r2SCAN run on monoclinic Y3Ni4Sn2 (C2/m, monoclinic) finished: plasma frequency = 3.03 eV, rms Fermi velocity = 3.59 ×10⁵ m/s, resistivity times mean free path = 21.3 ×10⁻¹⁶ Ω m², lowest plasma frequency = 2.43 eV, highest plasma frequency = 3.90 eV, resistivity times mean free path along best axis = 14.5 ×10⁻¹⁶ Ω m²
r2SCAN run on Pt2PdAl (Fmmm) finished: states at Fermi level with spin-orbit coupling = 0.55 per eV per atom
PET-OMat-S (machine-learned potential) run on hexagonal La2N (P63mc, hexagonal) (remark: without LO-TO splitting) finished: top optical phonon = 347 cm⁻¹
r2SCAN run on orthorhombic Sr2Pd5Sn4 (Fmmm, orthorhombic) finished: interband ε2 (3 eV) = 9.1, interband ε2 (5 eV) = 6.0
r2SCAN+rVV10 run on orthorhombic RbCeTeCl2 (Cmcm, orthorhombic) finished: mean electron mass = 0.59 electron masses
r2SCAN+U run on triclinic CoMn5(PO4)6 (P1, triclinic) finished: elastic constant (C45) = -0.1 GPa, elastic constant (C46) = 11.2 GPa, elastic constant (C56) = -4.4 GPa
LDA run on cubic Cs2SrRuO6 (Fm-3m, cubic) finished: mean electron mass = 0.68 electron masses
PBEsol run on monoclinic Rb2Ra2SO2 (C2/m, monoclinic) (remark: doubtful) finished: static permittivity = 11.4
HSE06 run on rhombohedral RbBiS2 (R-3m, rhombohedral) finished: theoretical band gap = 2.09 eV [experimental value: band gap = 1.36 eV (300 K, thermal gap)]
r2SCAN run on tetragonal Ta3VMo2 (P4/mmm, tetragonal) finished: states at the Fermi level = 0.82 per eV per atom
r2SCAN+rVV10 run on monoclinic AgInCl5 (C2/c, monoclinic) finished: theoretical band gap = 0.58 eV
PET-OMAD-S (machine-learned potential) run on tetragonal Ba4Zn (I4/m, tetragonal) finished: bulk modulus = 10 GPa
r2SCAN+rVV10 run on tetragonal Cd2SnGeP4 (I-4, tetragonal) finished: lattice thermal conductivity in its best direction at 300 K by the Boltzmann equation in r2SCAN = 13.74 W/(m K)
r2SCAN+U run on orthorhombic PbMgNiO4 (Imma, orthorhombic) finished: field gradient Vzz (Pb) = -20.3 ×10²¹ V/m², field gradient's asymmetry (Pb) = 0.42, field gradient Vzz (Mg) = -0.20 ×10²¹ V/m², field gradient's asymmetry (Mg) = 0.29, quadrupole coupling size (Mg) = 0.970 MHz, highest NQR line (Mg) = 0.286 MHz
r2SCAN+rVV10 run on orthorhombic Mg3MnSe4 (Pmn21, orthorhombic) finished: shear modulus = 15.8 GPa, Young's modulus = 43.1 GPa, Poisson ratio = 0.36, density = 3.57 g/cm³, hydrostatic bulk modulus = 52.0 GPa, universal anisotropy index = 0.08
HSE06 with spin–orbit coupling run on orthorhombic YAuTe2 (Amm2, orthorhombic) finished: undoped conductivity over relaxation time (a, 300 K) = 740 ×10¹⁸ per Ω m s, undoped conductivity over relaxation time (a, 600 K) = 740 ×10¹⁸ per Ω m s, undoped conductivity over relaxation time (a, 900 K) = 740 ×10¹⁸ per Ω m s, undoped conductivity over relaxation time (b, 300 K) = 770 ×10¹⁸ per Ω m s, undoped conductivity over relaxation time (b, 600 K) = 770 ×10¹⁸ per Ω m s, undoped conductivity over relaxation time (b, 900 K) = 760 ×10¹⁸ per Ω m s
r2SCAN+U run on MnF3 (P-1) finished: electrons per atom (filled shells, Mn 3d) = 4.7, band centre from the valence band top (filled shells, Mn 3d) = -3.89 eV, electrons per atom (filled shells, F 2p) = 5.6, band centre from the valence band top (filled shells, F 2p) = -4.08 eV
r2SCAN+D4 run on cubic gadolinium hexaboride (GdB6) (Pm-3m, cubic) finished: isotropic shear modulus = 105 GPa, isotropic Young's modulus = 264 GPa, isotropic Poisson's ratio = 0.258, elastic constant C11 = 498 GPa, elastic constant C12 = 23.8 GPa, elastic constant C13 = 23.8 GPa [experimental value: Young's modulus = 209 GPa (polycrystal, 96.7% dense), C11 = 467 GPa (single crystal, 200 K, ultrasonic), C12 = 51 GPa (single crystal, 200 K, ultrasonic)]
r2SCAN run on monoclinic Li2Sb(CO3)(PO4) (P21/m, monoclinic) finished: volume = 12.9 Å³ per atom
r2SCAN run on orthorhombic La2ScGe2 (Immm, orthorhombic) finished: log moment slope with log volume = 0.14, hydrostatic bulk modulus = 65.1 GPa
r2SCAN run on cubic ZnSc2O4(111) slab (Fd-3m, cubic), top layer half a layer of Sc, then Zn finished: outer atoms move out from slab middle (Sc) = -0.14 Å
HSE06 run on tetragonal cadmium diarsenide (CdAs2) (I4122, tetragonal), biaxial ε∥ = -1%, (110) plane finished: onset of strong absorption (10 per μm) = 2.243 eV, reflectance at 589 nm = 36.78 %, refractive index at 589 nm = 4.056, extinction coefficient at 589 nm = 0.318, refractive index at 193 nm = 1.474, extinction coefficient at 193 nm = 2.337
r2SCAN run on hexagonal Mg2Mo3O8 (P63mc, hexagonal) (remark: signs depend on the cell's orientation) finished: second-harmonic coefficient (d33) = -28.0 pm/V, second-harmonic coefficient (d31) = 11.8 pm/V
HSE06 run on cubic TlSrF3 (Pm-3m, cubic), lattice parameters set to TlYbF3 values (remark: doubtful: two programs disagree under PBEsol) finished: mean distance to the nearest neighbour = 2.385 Å, mean distance from the Sr site to its 6 nearest neighbours = 2.202 Å